Task: estimate the r²SCAN result for BaCa2(AsO4)2 [R-3].
Answer: cell volume per atom 13.5 A^3/atom

Task: estimate the HSE result for the (001) surface of Sr2NdSbO6 [P21/c] (ending in 2 O over NdSb, from the bulk band edges) (remark: 4f levels left out).
Answer: surface ionization potential (IP) 6.34 eV

Q: What does r2SCAN+SOC give for ZrRu3C [Pm-3m, No. 221] (remark: The undoped crystal's own electrons and holes change the coefficient by 10 μV/K or more up to 10²¹ per cm³ at 300 K, up to 10²¹ at 600 K and up to 10²¹ at 900 K, and the second set's often at heavier doping and lower temperature too. Those values hang on the overlap, and on giving electrons and holes the same relaxation time. r2SCAN can close a real gap. HSE06 gives these bands no gap)?
A: The undoped Seebeck coefficient at 300 K is 0 μV K⁻¹, the undoped Seebeck coefficient at 600 K is 1 μV K⁻¹ and the undoped Seebeck coefficient at 900 K is 2 μV K⁻¹.

Task: estimate the r2SCAN+U result for Ca2TaWO6 [P2_1/c, No. 14].
Answer: average Bader volume of Ca 11.5 Å^3, average Bader volume of Ta 8.9 Å^3, average Bader volume of W 12.9 Å^3 and average Bader volume of O 13.0 Å^3

Task: estimate the r2SCAN+U result for CoMoO3(SeO3)·H2O [P-1, No. 2].
Answer: density of states effective mass for electrons 12 m_0, conduction band effective density of states N_c at 300 K 9.9e+20 per cm³, energy distance to the next-lowest conduction band with the same spin orientation 0.01 eV, hole effective mass 15 m_0, m_h* (DOS) 8.8 m_0 and effective valence band density of states (300 K) 6.6e+20 per cm³

Q: What does AM05 give for Ir2PtNi [I-4m2, No. 119] (biaxially strained by +1.5% in the (001) plane)?
A: The cell volume per atom is 13.5 A^3/atom.

Experiment gives ZrTiO4 (columbite-type (alpha-PbO2), disordered cations, Pbcn) a bulk modulus of 144 GPa (ceramic, 300 K, high-pressure x-ray diffraction).
Task: estimate the r²SCAN result for ZrTiO4 [C2].
Answer: K_0 160 GPa

Q: What does r2SCAN+SOC give for Nb6WFe [I4/mmm]?
A: The orbital magnetic moment of tungsten with spins along c is -0.010 μ_B, the orbital magnetic moment of iron with spins along c is 0.051 μ_B and the Fe orbital moment for magnetization along the a axis is 0.049 μ_B.

Q: What does r2SCAN+rVV10 give for C6H15ClN2O [P21]?
A: The nearest-neighbour bond length d(H–N) is 1.01 angstrom, the nearest-neighbour bond length d(C–H) is 1.09 angstrom, the nearest-neighbour bond length d(C–O) is 1.25 angstrom and the nearest-neighbour bond length d(H–Cl) is 2.08 angstrom.

Q: What does r²SCAN give for LaPtP [P6_3/mmc, No. 194]?
A: The cell volume per atom is 21.2 A^3/atom.

Task: estimate the r²SCAN result for Mn2CoGe [P4/mmm, No. 123].
Answer: interband ε_2 averaged over 800–2500 nm 24

Task: estimate the r²SCAN result for luzonite (Cu3AsS4).
Answer: centroid of the phonon DOS 198 cm-1, Debye temperature θ_D from the average phonon frequency 379 K, largest phonon DOS gap 68 cm-1, zero-point energy (ZPE) 36.7 meV per atom and isochoric specific heat capacity (298 K) 0.463 kJ/(kg K)

Task: estimate the r²SCAN result for Ac2H2SeS [P-3m1].
Answer: average Bader volume of Ac 23.6 Å^3, average Bader volume of H 9.4 Å^3, average Bader volume of Se 32.6 Å^3 and average Bader volume of S 28.6 Å^3

Task: estimate the r²SCAN result for Zr3O [P6_322, No. 182].
Answer: optical reflectivity R at 450 nm 53 %, optical reflectivity R at 550 nm 54 %, optical reflectivity R at 633 nm 52 % and optical reflectivity R at 650 nm 52 %

Task: estimate the r²SCAN result for Au7ZnIn2Sb2 [I4/mmm].
Answer: electron occupation of the 5p subshell per indium atom 2.0, In 5p-band center vs. E_F (occupied states) -3.20 eV, electron occupation of the 5s subshell per antimony atom 1.9, Sb 5s-band center vs. E_F (occupied states) -9.27 eV, electron occupation of the 5p subshell per antimony atom 3.3 and Sb 5p-band center vs. E_F (occupied states) -3.46 eV

Q: What does r2SCAN+rVV10 give for NiAl2Se4 [R-3m, No. 166]?
A: The density of states effective mass for electrons is 5.1 m_0, the conduction band effective density of states N_c at 300 K is 2.9e+20 per cm³, the energy distance to the next-lowest conduction band with the same spin orientation is 0.00 eV, the hole effective mass is 3.2 m_0, the m_h* (DOS) is 6.7 m_0 and the effective valence band density of states (300 K) is 4.3e+20 per cm³.